## BeO in F-43m
r2SCAN meta-GGA results
electron effective mass: 0.48 m_e

## FrLiHgPo2 in Cmme
r²SCAN+rVV10 results
Po-site Vzz: 116 ×10²¹ V/m²
asymmetry parameter of the electric field gradient at Po: 0.04

## LaIrPdAs2 in P4/nmm
r2SCAN meta-GGA results
rigidity modulus: 52.1 GPa
Young's modulus E: 139 GPa
Poisson's ratio: 0.33
mass per unit volume: 10.1 g/cm³
modulus of hydrostatic compression: 138 GPa
universal anisotropy index A^U: 0.05

## Sr2NiCuN in P4/mmm
r2SCAN meta-GGA results
ΔHf: -0.34 eV atom⁻¹

## TiSnNbO6 in P-31c
r²SCAN+U results
Ti-site Vzz: 0.91 ×10²¹ V/m²
asymmetry parameter of the electric field gradient at Ti: 0.00
unsigned quadrupole coupling constant (QCC) of Ti: 5.45 MHz
highest NQR transition frequency for Ti: 1.17 MHz
Sn-site Vzz: -1.16 ×10²¹ V/m²
asymmetry parameter of the electric field gradient at Sn: 0.00

## SrCuP2O7 in P21/c
r²SCAN and HSE06 results
ion-clamped dielectric constant: 2.81
ε_ionic: 4.43
refractive index n: 1.68
Δn: 0.061
reflectivity below the band gap: 0.064
electronic part of the polarisability (αel): 12.3 Å³ per formula unit

## FeVSe4 in P21/m
r²SCAN+rVV10 results
maximum spin moment within an atomic sphere: 2.71 Bohr magnetons

## Ti6Pb2O (10-11) in P-3m1, terminated by half a plane of Pb, with Ti beneath
r2SCAN meta-GGA results
WF: 3.52 eV

## gillespite II (BaFeSi4O10)
r²SCAN+U results
Ba-site Vzz: 13.7 ×10²¹ V/m²
asymmetry parameter of the electric field gradient at Ba: 0.86
unsigned quadrupole coupling constant (QCC) of Ba: 78.1 MHz
highest NQR transition frequency for Ba: 43.6 MHz
Fe-site Vzz: 2.95 ×10²¹ V/m²
asymmetry parameter of the electric field gradient at Fe: 0.09

## chalcopyrite magnesium silicon diphosphide, conduction-band electrons
r²SCAN with spin–orbit coupling results
peak τ-scaled power factor σS²/τ at 300 K under the constraint abs(S) ≥ 100 μV K⁻¹: 2.5 ×10¹⁰ W/(m K² s)
peak τ-scaled power factor σS²/τ at 600 K under the constraint abs(S) ≥ 100 μV K⁻¹: 8.2 ×10¹⁰ W/(m K² s)
peak τ-scaled power factor σS²/τ at 900 K under the constraint abs(S) ≥ 100 μV K⁻¹: 39 ×10¹⁰ W/(m K² s)

## SmPdSb in P63/mmc
r2SCAN meta-GGA results
dip position in the reflection spectrum: 430 nm
dip reflectance: 37 %

## C4H2N3S2 in P-1
r²SCAN+rVV10 shifted to the HSE06 gap results
static refractive index n(0): 2.66
ion-clamped dielectric constant: 7.08
birefringence Δn at long wavelengths: 0.596
birefringence at 589 nm: 2.440
photon energy at which the direct absorption coefficient reaches 1 μm⁻¹: 1.07 eV

## barium diselenide (BaSe2) in I4/mcm
WC results
calculated minimum direct band gap: 1.328 eV

## Sn(100)/ε-GaSe(0001) interface
r²SCAN+rVV10 results
remark: this method failed a lab check: work of separation
interfacial work of separation: 0.33 J/m²

## BeSnAsP in I212121, T = 300 K
r2SCAN meta-GGA results
upper cut-off frequency enclosing 50% of the integrated spectral thermal conductivity κ(ω): 51 1/cm
upper cut-off frequency enclosing 90% of the integrated spectral thermal conductivity κ(ω): 89 1/cm

## TiFeRuSn in F-43m, T = 600 K
r2SCAN meta-GGA results
ω at 50% κph accumulation (100 nm grains): 108 1/cm
ω at 90% κph accumulation (100 nm grains): 242 1/cm

## Ga2SnTe in I-42d
HSE06 hybrid DFT results
calculated minimum direct band gap: 0.60 eV

## Cu0.267Ag0.733AlO2 in R-3m, random solid solution
HSE06 hybrid DFT results
calculated band gap with SOC: 2.86 eV

## amorphous Hf–Ba–Al–O–N (27.1 at.% Hf, 7.6 at.% Ba, 5.2 at.% Al, 41.5 at.% O and 18.7 at.% N)
r²SCAN+rVV10 results
remark: a learned potential made the glass
electronic contribution to the dielectric constant: 4.57
εs: 17.3

## K2TlBr3 in Immm
mBEEF results
calculated energy band gap: 4.28 eV

## 2H-tungsten(IV) selenide in P63/mmc, at 1 gigapascals
rev-vdW-DF2 results
lowest optical-branch frequency at the BZ center (negative for an imaginary mode): 25.55 1/cm
mean phonon thermal conductivity κph at a temperature of 300 K: 35.81 W m-1 K-1
phonon thermal conductivity perpendicular to the c-axis at 300 K: 51.67 W m-1 K-1
c-axis lattice thermal conductivity at 300 K: 4.101 W m-1 K-1
mean κ_lat of the monoisotopic crystal at T = 300 K: 38.56 W m-1 K-1
observed: WSe2 (P63/mmc) at ambient pressure: thermal conductivity = 2.45 W/(m K) (along c, 295 K, time-domain thermoreflectance), thermal conductivity = 40 W/(m K) (in the basal plane, 295 K, time-domain thermoreflectance)

## Co2NiInC in P4/mmm
r2SCAN meta-GGA results
C-site Vzz: 0.33 ×10²¹ V/m²
asymmetry parameter of the electric field gradient at C: 0.00

## rhenium tetraphosphide (ReP4) in Pbca
r2SCAN meta-GGA results
rigidity modulus: 126 GPa
Young's modulus E: 302 GPa
Poisson's ratio: 0.19
mass per unit volume: 6.54 g/cm³
modulus of hydrostatic compression: 164 GPa
universal anisotropy index A^U: 0.34
observed: density = 6.6 g/cm³ (orthorhombic, 298 K, X-ray density)

## ZnNi2F6 in P42/mnm
r²SCAN+U results
average Bader volume of Zn: 8.5 Å3
average Bader volume of Ni: 8.8 Å3
average Bader volume of F: 12.6 Å3